DFT results

[vdW-DF-cx] tetragonal HgLiS in I4/mmm, No. 139: volume = 30.4 Å³/atom
[DFT-PBEsol] rhombohedral AlGaAs2 in R-3m, No. 166: volume = 18.5 Å³/atom
[DFT-PBEsol] ZnCdC2O6 in R-3: volume = 10.4 Å³/atom
[Stillinger-Weber (force field)] zincblende cadmium selenide, at 1.5 GPa: volume = 26.9 Å³/atom [experiment: CdSe (P63mc) at ambient pressure: volume 28.05 Å³/atom (diffraction)]
[DFT-PBEsol] rhombohedral ZrHfN2 in R-3m, No. 166: volume = 11.6 Å³/atom
[r2SCAN+rVV10] orthorhombic cesium tetrabromocadmate in Ama2, No. 40: volume = 40.7 Å³/atom [experiment: Cs2CdBr4 (Pnma): volume 40.60 Å³/atom (diffraction)]
[DFT-r2SCAN] Pt5TlP in P4/mmm: volume = 16.1 Å³/atom
[r2SCAN+rVV10] HgPb5Bi2 in Pmmm: volume = 30.1 Å³/atom